Simulation summary

r2SCAN+rVV10 predicts that orthorhombic CsLaCdTe3 (Cmcm, no. 63) has a volume of 39.3 Å³ per atom. In the lab, it shows a volume of 39.28 Å³/atom (293 K, diffraction).
PET-OMat-S (machine-learned potential) gives fluorite calcium fluoride (biaxially strained by -1% in the (111) plane) a volume of 13.9 Å³ per atom. Experiment gives unstrained CaF2 (Fm-3m) a volume of 13.59 Å³/atom (298 K, diffraction).
DFT-r2SCAN gives tetragonal CoAl4 (I4/m, no. 87) a volume of 13.8 Å³ per atom.
r2SCAN+rVV10 predicts that orthorhombic Cs4PdIBr (I212121, no. 24) has a volume of 44.9 Å³ per atom.